Calculated properties

[r2SCAN+rVV10] vanadium oxide V2O5 (space group P4/nmm, no. 129): mass per unit volume = 3.44 g cm⁻³, energy relative to competing phases = -56 meV/atom, crystal binding energy relative to isolated atoms = 5.95 eV atom⁻¹ [measured: V2O5 (Pmmn): density = 3.36 g/cm³ (293 K), cohesive energy = 5.6292 eV per atom (0 K)]
[r2SCAN meta-GGA] Sr2RhC2 (space group P-3m1): site magnetic moment (max.) = 0.01 Bohr magnetons, magnetization = 0.02 T, unsigned degree of spin polarisation at E_F = 18 %
[r2SCAN+rVV10] NbOI3 (space group C2, no. 5): cell volume per atom = 31.3 Å^3/atom
[r2SCAN+U] CaMnO(AsO4) (space group C2/c, no. 15): cell volume per atom = 12.0 Å^3/atom
[HSE06 defect energies in mass-action equilibrium] magnesium-doped CuAlO2 with a dopant concentration of 10^17.1 cm⁻³, grown at 1100 °C with anion and copper shares of 0.62 and 1 respectively: log10(compensating charge concentration [cm^-3]) = 12.18, supersaturation Δμ = -1.11 eV
[rVV10] TaW2CN2 (space group P-6m2, no. 187): heat of formation = -0.52 eV atom⁻¹
[PBE+D3(BJ)] HfSSe (space group P-3m1, no. 164), nanosheet, 4L: cleaving energy = 0.45 J m⁻²
[DFT (PBEsol)] YScInN3 (space group I4mm) (remark: doubtful): total (electronic + ionic) dielectric constant = 79.9
[r2SCAN+rVV10] yttrium carbide Y5C3 (space group R-3m, no. 166): net spin moment = 0.16 μB per atom
[r2SCANh] rock-salt SrS (space group Fm-3m, no. 225): calculated energy band gap = 3.43 eV [measured: band gap = 4.1 eV]
[LDA (VWN)] barium strontium fluoride BaSrF4 (space group P4/mmm, no. 123) (remark: doubtful: it includes the strain energy of another functional's geometry): formation energy referenced to the Fm-3m phases of SrF2 and BaF2 = 15.34 meV/atom
[DFT (PBEsol)] TiHfCN (space group P4/mmm, no. 123): heat of formation = -1.45 eV atom⁻¹
[WC] NbHg6 intermetallic (space group Fm-3m, no. 225): calculated energy band gap = 0.00 eV
[r2SCAN meta-GGA] Mo2ZrCN2 (space group P3m1, no. 156), in the Hf2ZrCN2 lattice: density of electronic states g(E) within roughly 0.2 eV on either side of the Fermi level = 0.634 states/eV per atom, unscreened plasma energy averaged over polarisation directions = 4.307 eV, Drude plasma frequency for light polarized in the basal plane = 4.895 eV, Drude plasma frequency for light polarized along c = 2.781 eV, bulk resistivity × MFP, directional mean = 10.17 10⁻¹⁶ Ω m², resistivity–mean free path product in the basal plane = 8.050 10⁻¹⁶ Ω m²
[a calculation of masses (PBEsol's bands fitted to HSE06's, with spin-orbit coupling)] CsCaI3 (space group P63/mmc), carriers: both: minimum eigenvalue of the electron effective mass tensor at the HSE06 level = 0.44 m0, maximum eigenvalue of the electron effective mass tensor at the HSE06 level = 0.97 m0, density of states effective mass for electrons m_de with the HSE06 hybrid functional = 0.70 m0, assured HSE06 electron DOS effective mass = 0.70 m0, N_v*K* (electrons, HSE06) = 1.0, assured HSE06 conduction-band complexity factor = 1.0
[DFT (PBEsol)] CaIrSb (space group F-43m), wavelength: 633, thickness: 10: b* component in CIE L*a*b* color space = 21, C* = 22, solar absorptance α_s (flat surface) = 47 %, visible light transmission (VLT) at 10 nm film thickness = 44 %, hyperbolic bandwidth = 0.00 eV, polarization contrast in reflectance at 633 nm = 0 points